- La3Pt4Al4 [Immm]: r2SCAN (remark: metallic, and in good metals electrons carry most of the heat) K/G 3.01, longitudinal acoustic velocity 4.08 km s⁻¹, sound velocity vT (shear mode) 1.96 km s⁻¹, mean sound speed 2.20 km s⁻¹, Debye temp. 240 K, minimal lattice thermal conductivity (k_min) 0.59 W/m-K
- rhombohedral ScIn(BO3)2 [R-3, #148], n-type carriers: r2SCAN with spin–orbit coupling maximum power factor per unit relaxation time (PF/τ) at 300 K 14 ×10¹⁰ W/(m K² s), maximum power factor per unit relaxation time (PF/τ) at 600 K 28 ×10¹⁰ W/(m K² s), maximum power factor per unit relaxation time (PF/τ) at 900 K 34 ×10¹⁰ W/(m K² s)
- monoclinic Ca3AlN3 [P21/c, #14], mobile holes (h⁺): r2SCAN with spin–orbit coupling (remark: The holes are so heavy that they may hop rather than move in bands, which the calculation assumes) Seebeck coefficient at 300 K and a carrier concentration of 1e+18 cm⁻³ 743 uV/K, Seebeck coefficient at 300 K and a carrier concentration of 1e+19 cm⁻³ 544 uV/K, Seebeck coefficient at 300 K and a carrier concentration of 1e+20 cm⁻³ 347 uV/K, Seebeck coefficient at 300 K and a carrier concentration of 1e+21 cm⁻³ 156 uV/K
- orthorhombic K2Hg3Ge2S8 [Aea2, #41]: r2SCAN+rVV10 mean atomic volume 25.5 A^3/atom [experiment: volume = 25.17 Å³/atom (293 K, diffraction)]
- Si2Al3 [R-3m], on the lattice of Ga2Al3: HISS density of states within about 0.2 eV of the Fermi energy 0.334 states/eV per atom
- monoclinic Na4Sn3S8 [C2/c, #15]: r2SCAN calculated band gap 2.15 eV
- trigonal VSn2PtSe8 [P3m1, #156], uniaxial strain ε = +0.8% along [0001]: rVV10 density of states within about 0.4 eV of the Fermi energy 0.378 states/eV per atom, near-EF spin polarization 57.11 %, maximum spin magnetic moment on a single atom 1.522 Bohr magnetons
- tetragonal La2NiC2 [I4/mmm, #139]: LDA density of states within about 0.2 eV of the Fermi energy 1.052 states/eV per atom